Computed values

La8O28Tc3Zr5 [R-3m, rhombohedral] | r²SCAN | magnetic moment 0.00 Bohr magnetons per atom
CoNi3Pt4 [C2/m, monoclinic] | GGA-PBEsol | magnetic moment 0.67 Bohr magnetons per atom
CrGaO4V [Imma, orthorhombic] | r2SCAN+U | magnetic moment 0.00 Bohr magnetons per atom
Ce2Pd2In [P4/mbm], (100) surface, 7.7 Å film | GGA-PBEsol | magnetic moment 0.35 Bohr magnetons per atom
PuSb [Fm-3m] | PBEsol+SOC | magnetic moment 2.33 Bohr magnetons per atom; vs observed: net moment 0.335 μB/atom (by magnetisation measurements)
MnMo2O8 [P-1] | r2SCAN+U+rVV10 | magnetic moment 0.00 Bohr magnetons per atom
NpRb3Se8Y3 [R-3m, rhombohedral] | r2SCAN+rVV10 | magnetic moment 0.00 Bohr magnetons per atom
NbSe4Zr2 [C2/m, monoclinic] | r²SCAN | magnetic moment 0.00 Bohr magnetons per atom
Al13CuK2Te20 [P1, triclinic] | r2SCAN+rVV10 | magnetic moment 0.00 Bohr magnetons per atom
Ac3NpRb3S8 [R-3m, rhombohedral] | r2SCAN+rVV10 | magnetic moment 0.20 Bohr magnetons per atom
TiZn3 [Pmmn] | r²SCAN | magnetic moment 0.00 Bohr magnetons per atom
Cu2MnSb [P4/mmm, tetragonal] | r²SCAN | magnetic moment 0.00 Bohr magnetons per atom